DFT results

compound; space group; case; functional; remark; result; measured
Cs6ScSb3; P21/m; -; r²SCAN+rVV10; -; "crystal density 4.36 g/cm^3; energy relative to competing phases 24 meV atom⁻¹; cohesive energy per atom 2.41 eV/atom"; -
NaAmW2O8; I-4; -; r²SCAN shifted to the HSE06 gap; -; "threshold energy for direct absorption of 1 per micrometer 3.59 eV; calculated absorption threshold measured from the band-gap energy 0.06 eV; threshold energy for direct absorption of 10 per micrometer 5.66 eV; direct optical absorption coefficient α at λ = 589 nm 0.00 per μm; η_max of an ideal 0.5 μm thick solar cell (direct transitions only) 0.7 %"; -
BiMnIrO6; P42nm; -; r²SCAN+U; -; "mean Bader charge on bismuth atoms 2.43 e; mean Bader charge on manganese atoms 1.83 e; mean Bader charge on iridium atoms 2.03 e; mean Bader charge on oxygen atoms -1.05 e"; -
TiTa2Te4; C2/m; -; r2SCAN; -; net magnetic moment μ 0.0 μB/atom; -
PbFCl-type calcium hydride chloride; P4/nmm; -; r2SCAN; -; V/N 17 A^3/atom; volume = 16.96 Å³/atom (diffraction)
yttrium hypocarbide; Fd-3m; -; r2SCAN; metallic, and in good metals electrons carry most of the heat; "K/μ 1.77; speed of sound (longitudinal) 5.04 km/s; transverse elastic wave velocity vt 2.86 km/s; Debye velocity 3.18 km/s; T_Debye 333 K; minimum lattice thermal conductivity κ_min 0.74 W/mK"; -
Cd2O(OH)2; P-3m1; -; HSE06; -; calculated Eg 2.2 eV; -
Rh2SiAs2Te; P21; -; HSEsol; -; formation energy per atom -0.7 eV/atom; -
PaSe5; Cmcm; -; r²SCAN+rVV10; -; "ε′(633 nm) 8.8; optical dielectric constant (imaginary part, 633 nm) 4.8"; -
Cs2AcScSe4; P2/m; -; HSE06; -; calculated Eg 2.5 eV; -
CoRuIr; Imm2; -; r2SCAN; -; "orbital-resolved DOS at EF for Co 3d (eV⁻¹ per Co atom) 1.26; orbital-resolved DOS at EF for Ru 4d (eV⁻¹ per Ru atom) 0.97; orbital-resolved DOS at EF for Ir 5d (eV⁻¹ per Ir atom) 0.68"; -
ordered Ga0.5Al0.5Bi; R3m; -; HISS; -; electronic density of states near the Fermi level (within about 0.2 eV) 0.013 states/eV per atom; -
amorphous La2Hf2O7; -; point defect Va(O); HSE06; "this method missed its lab check; a learned potential made the glass; only 2 of 6 sites gave a value"; spread (1σ) across sites of the vertical defect level above Ev for charge 0 to -1 0.11 eV; -
FrEuMo2O8; P-3m1; -; r²SCAN+U shifted to the HSE06 gap; -; "refractive index at 589 nm (E ⊥ c) 1.70; real part of the refractive index for E ∥ c at 589 nm 1.71"; -
KGaSnS4; I-4; +1.5% biaxial strain in the (001) plane; r2SCAN; without LO-TO splitting; highest phonon wavenumber at q = 0 (without LO–TO splitting) 367 cm^-1; -
Nb3Sb2Te5; I-43m; p-type transport; HSE06 + spin-orbit coupling; -; "(PF/τ)_max (300 K) 13 ×10¹⁰ W/(m K² s); (PF/τ)_max (600 K) 31 ×10¹⁰ W/(m K² s); (PF/τ)_max (900 K) 40 ×10¹⁰ W/(m K² s)"; -